Laboratory data

## ZnTe (F-43m)
Experimental results
formation enthalpy: -119.2 kJ/mol

## Li3AlN2 (Ia-3)
Experimental results
formation enthalpy: -567.8 kJ/mol

## YIr2 (Fd-3m, powder)
Experimental results
formation enthalpy: -178.2 kJ/mol

## Mg2Sn (Fm-3m)
Experimental results
formation enthalpy: -75 kJ/mol

## KHCO2 (Cmcm, 298.15 K)
Experimental results
formation enthalpy: -679.7 kJ/mol

## TbPO4 (I41/amd, powder, 298.15 K)
Experimental results
formation enthalpy: -1969 kJ/mol

## TeO2 (P41212, 298 K)
Experimental results
formation enthalpy: -323.3 kJ/mol

## Ce3Al (P63/mmc, at 300 K, by direct isoperibol calorimetry)
Experimental results
formation enthalpy: -110 kJ/mol

## Co2Si (Pnma, at 298 K, by Knudsen effusion mass spectrometry)
Experimental results
formation enthalpy: -123 kJ/mol

## NpH2 (Fm-3m)
Experimental results
formation enthalpy: -117.1 kJ/mol

## AgReO4 (I41/a)
Experimental results
formation enthalpy: -735.8 kJ/mol

## MgH12(ClO3)2 (C2/m, 6-layer polytype, 298.15 K)
Experimental results
formation enthalpy: -2500 kJ/mol

## HfO2 (P21/c, 298 K)
Experimental results
formation enthalpy: -1117 kJ/mol

## BaH4(ClO)2 (P21/c)
Experimental results
formation enthalpy: -1460 kJ/mol

## SrSO4 (Pnma)
Experimental results
formation enthalpy: -1452 kJ/mol

## CdSe (P63mc, at 298 K, from vapour pressures and emf measurements)
Experimental results
formation enthalpy: -144 kJ/mol